Simulation summary

- Cr₃Co₂Ga₂ [R3m, rhombohedral]: r2SCAN max. atomic-sphere spin moment ms 2.64 μ_B
- chromium mononitride [Immm, orthorhombic]: r2SCAN max. atomic-sphere spin moment ms 2.33 μ_B; vs lab value: CrN (orthorhombic antiferromagnetic, Pnma): ordered moment = 2.36 μB (for Cr, neutron diffraction)